First-principles data

Task: estimate the r2SCAN result for Ti4Mn (I4/m).
Answer: bulk modulus 131 GPa

Q: What does r2SCAN give for CuPd₆Zn₂ (Fmmm, #69)?
A: The bulk modulus is 170 GPa.

Task: estimate the r2SCAN result for O₇PSc₃ (R3m, #160).
Answer: bulk modulus 127 GPa

Task: estimate the r2SCAN result for FeIrNb (Imma, #74).
Answer: bulk modulus 238 GPa

Task: estimate the r²SCAN+rVV10 result for Ag₃Rb₃Sb₂ (R3̄m, #166).
Answer: bulk modulus 22 GPa

Q: What does r2SCAN give for B₆Co₂₀Ni₃ (Fm3̄m, #225)?
A: The bulk modulus is 229 GPa.

Task: estimate the PBEsol result for Ge₂O₆PbSr (Fm3̄m, #225).
Answer: bulk modulus 180 GPa

Task: estimate the r2SCAN result for bixbyite indium sesquioxide (Ia3̄, #206).
Answer: bulk modulus 169 GPa
When it is measured, the bulk modulus is 184 GPa (powder, synchrotron XRD in diamond anvil cell at room temperature).

Q: What does r2SCAN give for Li6UO6 (R-3m)?
A: The bulk modulus is 84 GPa.

Task: estimate the HSE06 result for Sc2Pt4ZnCd (Cmmm).
Answer: bulk modulus 163 GPa

Task: estimate the r²SCAN+U result for CoGeTeO6 (P-31c).
Answer: bulk modulus 154 GPa

Task: estimate the r2SCAN result for GaNaSn₂ (Pna2₁, #33).
Answer: bulk modulus 40 GPa

Q: What does r2SCAN give for GeNi₃ (I4/mmm, #139)?
A: The bulk modulus is 214 GPa.

Q: What does r²SCAN+rVV10 give for BiMoO₇V (P1̄, #2)?
A: The bulk modulus is 70 GPa.

Q: What does r2SCAN give for Sc4SbS2 (Cmcm)?
A: The bulk modulus is 91 GPa.

Q: What does PBEsol give for CuHfN2 (I41/amd)?
A: The bulk modulus is 192 GPa.

Q: What does r2SCAN give for V3Ir5 (Amm2)?
A: The bulk modulus is 312 GPa.

Task: estimate the r²SCAN+rVV10 result for IrLa₆S₅ (C2/m, #12).
Answer: bulk modulus 80 GPa

Task: estimate the r2SCAN result for AgNbPd₆ (P4/mmm, #123).
Answer: bulk modulus 179 GPa

Task: estimate the r2SCAN result for Mo2RhPd (P4/mmm).
Answer: bulk modulus 267 GPa

Task: estimate the r²SCAN+U result for MgO₁₀V₄ (P1̄, #2).
Answer: bulk modulus 52 GPa

Q: What does r2SCAN give for NdRuSi (P4/nmm, #129)?
A: The bulk modulus is 85 GPa.

Q: What does PET-OMat-S (machine-learned potential) give for CSnY₂ (P6₃/mmc, #194)?
A: The bulk modulus is 73 GPa.

Q: What does HSE06 give for FeIr₆Ru (Cmmm, #65) (remark: not the ground state; doubtful)?
A: The bulk modulus is 350 GPa.